{"formula": "Na₄Zr₅S₁₁", "sg": "P2/m, monoclinic", "xc": "PBEsol", "mass density [g/cm3]": 3.41, "total density of states (TDOS) at E_F [per eV per atom]": 0.27}
{"formula": "K₄CuO₄", "sg": "I-4, tetragonal", "xc": "r²SCAN", "mass density [g/cm3]": 2.67, "cohesive energy E_c [eV per atom]": 3.11}
{"formula": "Co₂Be", "sg": "Fd-3m, cubic", "xc": "r²SCAN", "formation energy [eV per atom]": 0.0}
{"formula": "rock-salt ScSe", "sg": "Fm-3m, cubic", "xc": "LAK", "DOS within ~0.4 eV of E_F [states/eV per atom]": 0.551}
{"formula": "MgZrRh2", "sg": "Fm-3m", "xc": "PBEsol", "ρ(300 K) [μΩ cm]": 10}
{"formula": "black As", "case": "two-dimensional (2D) nanosheet, 3 layers", "xc": "PBE+D3(BJ)", "energy of cleavage [J/m2]": 0.7}
{"formula": "Ba₂MnFeO₆", "sg": "C2, monoclinic", "xc": "r²SCAN+U", "net spin moment [μB/atom]": 0.0}
{"formula": "Mn₂O₃", "sg": "C2/m, monoclinic", "case": "double counting: following, kelvin: 600", "xc": "PBEsol+DMFT at 600 K, paramagnetic", "E_g (DMFT, paramagnetic) [eV]": 1.4, "largest long-time local moment (z component, paramagnetic DMFT) [μB]": 3.9, "largest DMFT instantaneous on-site magnetic moment (z component) [μB]": 3.96, "experiment": "Mn2O3 (ζ, perovskite, P-1): band gap 0.45 eV (direct)"}
{"formula": "Y2Fe2CuNi6Pt", "sg": "P-6m2", "case": "1 + 1 superlattice", "xc": "PBEsol", "average volume per atom [Å³ per atom]": 14}
{"formula": "ScMnNi2P2", "sg": "Pmc21", "xc": "PBEsol", "formation energy [eV per atom]": -0.9}
{"formula": "Be", "sg": "P6₃/mmc, hexagonal", "xc": "r²SCAN", "phonon-limited resistivity along the c axis at room temperature [μΩ cm]": 3.935, "e-ph coupling constant": 0.165, "experiment": "resistivity 3.58 μΩ cm (single crystal, along c, at standard temperature), electron–phonon coupling constant 0.24 (empirical value)"}
{"formula": "Ba₂CuO₂Cl", "sg": "R-3m, rhombohedral", "xc": "PBEsol", "cell length a [Å]": 4.232, "unit-cell parameter c [Å]": 28.12, "mass density [g/cm3]": 4.633, "⟨d_NN⟩ [Å]": 2.290, "shortest Cl–X distance (X in the first shell) [Å]": 3.287, "d_max from Cl to its first coordination shell [Å]": 3.287, "experiment": "a = 4.264, c = 28.57 Å (X-ray diffraction)"}
{"formula": "Bi₂Te", "sg": "P-3m1, trigonal", "xc": "LDA", "theoretical VBM–CBM gap [eV]": 0.0}
{"formula": "Ba₂InOsO₆", "sg": "Fm-3m, cubic", "xc": "HSE06", "theoretical VBM–CBM gap [eV]": 2.4}
{"formula": "ZnSiO3", "sg": "R-3c", "xc": "HSE06", "net spin moment [μB/atom]": 0.0}
{"formula": "T2-MgAl₂C₂", "xc": "PBE", "formation energy [eV per atom]": -0.1}
{"formula": "LiCaI₃", "sg": "R3c, rhombohedral", "xc": "r²SCAN+rVV10", "formation energy [eV per atom]": -1.6}
{"formula": "Li₂CaEu₂F₈", "sg": "I4/mmm, tetragonal", "xc": "r²SCAN+U, with Eu²⁺ and U = 5 eV", "E_g (r2SCAN+U, 4f electrons included) [eV]": 3.43}
{"formula": "CsIO2", "sg": "Amm2", "xc": "r²SCAN+rVV10", "average volume per atom [Å³ per atom]": 24}
{"formula": "Heusler HfPd₂Al", "sg": "Fm-3m, cubic", "case": "at 4 GPa", "xc": "r²SCAN", "DOS within ~0.2 eV of E_F [states/eV per atom]": 0.546, "Fermi-surface average of v_F [10⁵ m/s]": 4.901}
{"formula": "LuPaAsTe₂", "sg": "Cmcm, orthorhombic", "xc": "r²SCAN", "maximum atomic magnetic moment μ_max [μB]": 0.91, "magnitude of the spin polarization at the Fermi level [%]": 64}
{"formula": "CsCl-type CsBr", "sg": "Pm-3m, cubic", "xc": "GW (G₀W₀@PBE)", "theoretical VBM–CBM gap [eV]": 6.7, "experiment": "band gap 7.3 eV"}
{"formula": "NiPdO₄", "sg": "P2₁/c, monoclinic", "xc": "r²SCAN+rVV10", "average volume per atom [Å³ per atom]": 9}
{"formula": "Sr₂TiGeO₆", "sg": "Fm-3m, cubic", "xc": "PBEsol", "theoretical VBM–CBM gap [eV]": 2.8}
{"formula": "BaAl₂O₄", "sg": "R3, rhombohedral", "xc": "r²SCAN", "average volume per atom [Å³ per atom]": 16, "experiment": "BaAl2O4 (P6322): volume 14.88 Å³/atom (diffraction)"}
{"formula": "NaLi₂Sb", "sg": "Fm-3m, cubic", "xc": "r²SCAN", "theoretical E_g (direct) [eV]": 2.41}
{"formula": "CsLiO", "sg": "P2₁/m, monoclinic", "xc": "r²SCAN+rVV10", "bulk modulus [GPa]": 32}
{"formula": "Cs₂YF₅", "sg": "P4/mmm, tetragonal", "xc": "HSE06", "theoretical E_g (direct) [eV]": 8.21}
{"formula": "LiSrP", "sg": "Pnma", "xc": "r²SCAN+rVV10", "remark": "without LO-TO splitting", "highest-frequency Γ mode without LO–TO splitting [cm⁻¹]": 382}
{"formula": "cubic Rb₂S", "case": "at 6 GPa", "xc": "WC", "theoretical VBM–CBM gap [eV]": 2.5}
{"formula": "K2HfSe3", "sg": "C2/c", "xc": "r²SCAN+rVV10", "mass density [g/cm3]": 4.38, "energy relative to the most stable decomposition products [meV per atom]": 22, "cohesive energy E_c [eV per atom]": 4.32}
{"formula": "Al₃PN₂", "sg": "P3m1, trigonal", "xc": "PET-OMAD-S (machine-learned potential)", "elastic modulus C44 [GPa]": 62.19, "Poisson's ratio (Voigt–Reuss–Hill average)": 0.285, "empirically estimated Vickers hardness [GPa]": 10.28, "polycrystalline P-wave velocity [km/s]": 8.791, "transverse elastic wave velocity in the polycrystal [km/s]": 4.823, "Debye temperature from elastic constants [K]": 676.7}